r2SCAN meta-GGA predicts that orthorhombic Ba2Ag2Au3 (Cmcm, No. 63) has a main component Vzz of the EFG tensor at Ag of -0.72 ×10²¹ V/m² and a quadrupole asymmetry parameter for silver of 0.41.
r2SCAN meta-GGA gives monoclinic ScHf3Si4 (Pm, No. 6) a volume-normalized absorption cross section of a small nanosphere in water (400–700 nm) of 14 μm²/μm³ and a volume-normalized absorption cross section of a small nanosphere in water (700–1350 nm) of 5.2 μm²/μm³.
Experimentally, unstrained LuIr (Pm-3m) has a volume of 18.50 Å³/atom (diffraction). MACE-MPA-0 (machine-learned potential) gives hexagonal LuIr (P63/mmc, No. 194) (+1.2% uniaxial strain along [0001]) (remark: doubtful: it relaxed to a cell whose proportions differ from the given one's by over 8%) a volume of 21.8 Å3/atom.
r2SCAN meta-GGA gives trigonal Ni2ZnGa2 (P-3m1, No. 164) a shear elastic modulus of 66.2 GPa, a modulus of elasticity of 172 GPa, a negative ratio of transverse to axial strain of 0.30, a theoretical density of 7.93 g/cm³, a bulk modulus of elasticity of 140 GPa and an elastic anisotropy index Aᵁ of 0.43.
r2SCAN meta-GGA gives RbLiWO4 (Cc) a hole effective mass along [001] of 4.4 m₀, a mh* along b of 12 m₀ and a hole effective mass along a* of 23 m₀.
r2SCAN meta-GGA gives trigonal ZnBeS2 (P3m1, No. 156) a maximum phonon wavenumber of 625 cm-1, a zone-center wavenumber νLO of the highest longitudinal mode of 625 cm-1, a first moment of the normalized phonon density of states of 295 cm-1, a Debye temperature θD from the average phonon frequency of 565 K, a max. phononic bandgap width of 19 cm-1 and a zero-point vibrational energy of 54.8 meV/atom.
r2SCAN meta-GGA predicts that LaAg2 (Imma) has a resistivity–mean free path product along the worst axis of 19.0 ×10⁻¹⁶ Ω m².
r2SCAN meta-GGA predicts that Er5(BO3)2F9 (C2/c) (remark: 4f levels left out) has an energy above the convex hull of 15 meV/atom and a theoretical density of 7.69 g/cm³.